Calculated properties

compound; space group; system; theory; remark; result; experimental value
Pb4B5P5O24; C2; -; r2SCAN meta-GGA; -; enthalpy of formation -2.09 eV atom⁻¹; -
Hg4TaCl6; P-31m; -; r²SCAN+rVV10; -; calculated bandgap 0.00 eV; -
cubic aluminum monophosphide; -; -; DFT-LDA; -; calculated E_g^dir 3.048 eV; smallest direct gap = 3.6 eV (298 K, at zone centre)
β-antimony dioxide; -; -; r2SCAN meta-GGA; -; "density 6.61 g/cm3; ΔE vs. competing phases -85 meV atom⁻¹; cohesive energy 4.24 eV atom⁻¹"; "SbO2 (orthorhombic, Pna21): density = 6.64 g/cm³ (298 K); SbO2 (phase not stated): cohesive energy = 4.1853 eV per atom (0 K)"
PdBe; P213; -; r2SCAN meta-GGA; -; square root of the Fermi-surface average of v_F² 5.38 10⁵ m/s; -
Li3Co5O10; C2/m; -; r2SCAN meta-GGA; -; average volume per atom 8.9 Å³/atom; -
Pb2PtI6; P-1; -; r²SCAN+rVV10; -; enthalpy of formation -0.52 eV atom⁻¹; -
Ti4TeS3; P-6m2; -; PET-MAD-S 1.6 (machine-learned potential); -; bulk modulus K 117 GPa; -
GeAs4S4; I41/a; -; r²SCAN+rVV10; -; static ε_r 9.6; -
KCrBr3; C2/c; -; r2SCAN meta-GGA; -; "density 3.60 g/cm3; ΔE vs. competing phases 16 meV atom⁻¹; cohesive energy 3.07 eV atom⁻¹"; -
K2NiCl2F2; I4/mmm; -; r2SCAN meta-GGA; -; calculated bandgap 3.01 eV; -
MoSeTe; R3m; -; PBE+D3(BJ); -; bulk modulus K 54 GPa; -
cubic perovskite cesium cadmium trichloride; -; -; GW (G₀W₀@PBE); -; calculated E_g^dir 4.228 eV; CsCdCl3 (P63/mmc): optical gap = 4.75 eV (optical absorption)
Sc2Ni3Si6; Cmmm; -; DFT (PBE); -; enthalpy of formation -0.65 eV atom⁻¹; -
K2NiPdCl6; Fm-3m; -; r²SCAN+U+rVV10; -; "density 3.30 g/cm3; ΔE vs. competing phases 57 meV atom⁻¹"; -
beta-hafnium nitride iodide; -; compare: structure; BEEF-vdW against the same structure; -; BEEF-vdW energy relative to the lower-energy structure reported in its trial 70 meV atom⁻¹; -
PtSnS; R3; -; HSE06 hybrid DFT; -; calculated bandgap 1.24 eV; -
GdCo2Ni3; P6/mmm; -; r2SCAN meta-GGA; -; average volume per atom 13.5 Å³/atom; -
V3Pd2H3; I4/mmm; -; DFT (PBE); -; "density 7.89 g/cm3; ΔE vs. competing phases 55 meV atom⁻¹; cohesive energy 3.97 eV atom⁻¹; DOS at E_F 0.89 per eV per atom"; -
alpha-GeTe; R3m; -; rev-vdW-DF2; -; "density 6.03 g/cm3; ΔE vs. competing phases -60 meV atom⁻¹"; density = 6.14 g/cm³
omega-phase titanium; -; P = 6 GPa; MEAM (force field); without LO-TO splitting; maximum zone-center phonon frequency (no LO-TO splitting) 272 1/cm; -
nickeline (nickel monoarsenide); -; -; revPBE; -; D(E) averaged from about 0.2 eV below to about 0.2 eV above E_F 0.642 states/eV per atom; -
ScPtSi; I41md; -; r2SCAN meta-GGA; -; magnetization M 0.00 μB/atom; -
half-Heusler TiIrSn; -; spin-unpolarized; r2SCAN meta-GGA; -; "elastic shear modulus 30 GPa; Young's modulus E 85 GPa"; -
Pt2NiPdGe2Si2; Pm; 2 + 2 superlattice; DFT (PBEsol); -; "density 10.67 g/cm3; mean nearest-neighbor separation 2.398 Å; lattice parameter a 6.024 Å; unit-cell parameter b 3.538 Å; cell length c 11.05 Å; conventional-cell β 90.18 degrees"; -
lead manganese tungstate; Fm-3m; -; PBEsol+DMFT at 600 K, paramagnetic; -; "maximum instantaneous local moment along a single axis (DMFT) 4.80 μB; largest screened local moment along one axis from paramagnetic DMFT 4.8 μB; paramagnetic bandgap E_g calculated with DMFT 2.3 eV"; -
hexagonal Sb2Te; P-3m1; -; DFT (PBE); -; enthalpy of formation -0.07 eV atom⁻¹; -
ZrV3Si4; Pm; -; PET-OMat-S (machine-learned potential); -; enthalpy of formation -0.49 eV atom⁻¹; -
Zn7Nb2N8; F-43m; -; PBEsol, at 300 K with vibrations; -; PBEsol volume at 300 K including vibrational effects 12.10 Å³/atom; -
Ra2MnNbO6; I4/mmm; -; r²SCAN+U+rVV10; -; "density 8.29 g/cm3; ΔE vs. competing phases 23 meV atom⁻¹"; -
Rb3NaBe2F8; P-3m1; -; HSE06 hybrid DFT; -; "calculated lowest direct bandgap 8.94 eV; density 3.41 g/cm3; ΔE vs. competing phases -2 meV atom⁻¹"; -
Li4Zn3Pb; I-42d; -; r2SCAN meta-GGA; -; "density 5.62 g/cm3; ΔE vs. competing phases 12 meV atom⁻¹; cohesive energy 1.96 eV atom⁻¹; DOS at E_F 0.21 per eV per atom"; -